Calculated properties

Sc$_2$Al$_3$Ge$_2$ in C2/m by MACE-MPA-0 (machine-learned potential) => lowest zone-center optical phonon frequency (negative if imaginary) 103.8 cm⁻¹
Nb$_2$O$_2$(Se$_2$O$_5$)(SeO$_3$)$_2$ in Pc by r2SCAN meta-GGA => ν of the strongest IR band 611 cm⁻¹, band strength A of the most intense IR absorption 4158 km/mol, sum of infrared (IR) band intensities 26205 km/mol, highest LO frequency of the IR-active modes 975 cm⁻¹
NiPd$_6$Sn in P4/mmm by r2SCAN meta-GGA => ħω_p 3.41 eV, root-mean-square Fermi velocity 2.74 ×10⁵ m/s, figure of merit ρ$_{0λ}$ 13.9 ×10⁻¹⁶ Ω m², lowest plasma frequency ω$_p$ 3.40 eV, largest intraband plasma frequency 3.42 eV, resistivity scaling figure of merit ρλ for the best axis 13.3 ×10⁻¹⁶ Ω m²
Ti$_2$Pd$_4$Au$_3$ in C2/m by r2SCAN meta-GGA => ħω_p 3.14 eV, root-mean-square Fermi velocity 3.33 ×10⁵ m/s, figure of merit ρ$_{0λ}$ 17.7 ×10⁻¹⁶ Ω m², lowest plasma frequency ω$_p$ 2.69 eV, largest intraband plasma frequency 3.33 eV, resistivity scaling figure of merit ρλ for the best axis 15.1 ×10⁻¹⁶ Ω m²
Ti$_2$CrPt$_9$ in P4/mmm, -3% equibiaxial strain in (110) by DFT (PBEsol) => volume 14 Å3/atom
Ti$_3$SnO$_8$ in P2, (100) facet, top layer 2 O, then 2 Ti, from the bulk band edges by r2SCAN meta-GGA => surface ionization potential 8.2 eV
Y6CuTe5 in C2/m by r2SCAN+rVV10 => elastic constant C$_{46}$ 14.9 GPa
Ca$_2$Sc$_3$Bi$_4$ in P2$_1$/c by r2SCAN+rVV10 => incompressibility 55 GPa
CdIn$_4$P$_4$Se in R3m, F substitutional on Se by r2SCAN+rVV10 with HSE06 band edges (remark: further charges may be stable) => trap level E$_t$ − E$_v$ (1+/1-) 1.03 eV, trap depth E$_c$ − E$_t$ (1+/1-) 0.22 eV
orthorhombic BaCu$_2$S$_2$ by r2SCAN meta-GGA => ε$_∞$ 7.94, ε$_{ion}$ 8.41, optical index n 2.82, n$_{max}$ − n$_{min}$ 0.200, reflectance R (hν < E$_g$) 0.227, electronic contribution to the polarizability 16.1 Å³ per formula unit
chalcostibite CuSbS2 in Pnma, -1.5% uniaxial strain along [100] by DD-r2SCANH => calculated bandgap 1.4 eV; vs expt.: unstrained CuSbS2 (Pnma): band gap 1.4 eV (powder, diffuse reflectance)
Co$_5$Si$_3$ in P6$_3$/mcm by r2SCAN meta-GGA => V$_{zz}$ at the Si nucleus 3.36 ×10²¹ V/m², asymmetry parameter η of the Si EFG tensor 0.18